Computed values

crystal & symmetry & system & functional & remark & result & experimental value \\
\hline
KClF2 & I4/mcm & - & r²SCAN+rVV10 & - & mass density 2.54 g/cm3; energy relative to competing phases 54 meV/atom; E$_{coh}$ 2.80 eV/atom & - \\
NaEu(CO3)2 & R-3 & - & r²SCAN & - & mass density 3.95 g/cm3; energy relative to competing phases 31 meV/atom; E$_{coh}$ 5.65 eV/atom & - \\
CuZnSn$_{3}$P$_{5}$ & P2$_{1}$, No. 4 & - & r²SCAN+rVV10 & - & mass density 4.75 g/cm3; energy relative to competing phases 15 meV/atom; E$_{coh}$ 3.56 eV/atom & - \\
La$_{3}$Ir$_{9}$Pb$_{2}$B$_{4}$ & C2/m, No. 12 & spin-paired calculation & r²SCAN & - & mass density 14.60 g/cm3; E$_{coh}$ 6.51 eV/atom; N(E$_{F}$) 0.32 per eV per atom & - \\
U$_{3}$Si (triuranium silicide) & Pm$\bar{3}$m, No. 221 & - & PBE & - & mass density 15.95 g/cm3; energy relative to competing phases 23 meV/atom; E$_{coh}$ 6.07 eV/atom; N(E$_{F}$) 2.06 per eV per atom & U3Si (I4/mcm): density = 15.3 g/cm³ (298 K) \\
CaCrMoO4 & Imma & - & r²SCAN+U & - & mass density 4.74 g/cm3; energy relative to competing phases 38 meV/atom & - \\
La6CNI3 & C2 & - & r²SCAN+rVV10 & - & mass density 6.46 g/cm3; E$_{coh}$ 4.94 eV/atom; N(E$_{F}$) 0.36 per eV per atom & - \\
TlCa$_{2}$I$_{5}$ & Cc, No. 9 & - & PBE & - & mass density 4.24 g/cm3; energy relative to competing phases 45 meV/atom; E$_{coh}$ 2.91 eV/atom & - \\
TcMnAs & P4/nmm, No. 129 & - & r²SCAN & - & mass density 7.86 g/cm3; E$_{coh}$ 4.40 eV/atom; N(E$_{F}$) 0.38 per eV per atom & - \\
K$_{2}$Be$_{2}$MnTe$_{4}$ & I222, No. 23 & - & r²SCAN & - & mass density 4.24 g/cm3; energy relative to competing phases 50 meV/atom; E$_{coh}$ 3.17 eV/atom & - \\
tetragonal BaFe2As2 & I4/mmm & - & r²SCAN & doubtful: a missing or small moment may come from starting with too little spin, or none & mass density 6.798 g/cm3; mean nearest-neighbor separation 2.518 Å; lattice parameter a 3.925 Å; c-axis lattice parameter 12.65 Å; mean distance between the iron site and the 4 closest atoms 2.296 Å & a = 3.963, c = 13.022 Å (powder XRD) \\
MgCuSn & P4$_{2}$/mmc, No. 131 & - & r²SCAN & - & mass density 5.77 g/cm3; E$_{coh}$ 3.01 eV/atom; N(E$_{F}$) 0.299 per eV per atom & - \\
LaMgSnF & P4/nmm, No. 129 & - & r²SCAN & - & mass density 5.56 g/cm3; E$_{coh}$ 4.34 eV/atom & - \\
Nb$_{3}$Ir & Pm$\bar{3}$n, No. 223 & - & PBEsol & - & mass density 11.71 g/cm3; mean nearest-neighbor separation 2.631 Å; lattice parameter a 5.111 Å; mean distance between the iridium site and the 12 closest atoms 2.857 Å & density = 11.52 g/cm³, a = 5.135 Å (experimental value quoted from ICSD 640833) \\
SrAuGe & P$\bar{6}$m2, No. 187 & - & PBE & - & mass density 7.77 g/cm3; energy relative to competing phases -24 meV/atom; E$_{coh}$ 3.48 eV/atom; N(E$_{F}$) 0.42 per eV per atom & - \\
pyrite-type rhodium diselenide & - & - & PBEsol & - & mass density 8.058 g/cm3; mean nearest-neighbor separation 2.485 Å; lattice parameter a 5.991 Å; mean distance between the rhodium site and the 6 closest atoms 2.485 Å & density = 8.03 g/cm³ (pyrite, powder, experimental density), a = 6.002 Å (pyrite) \\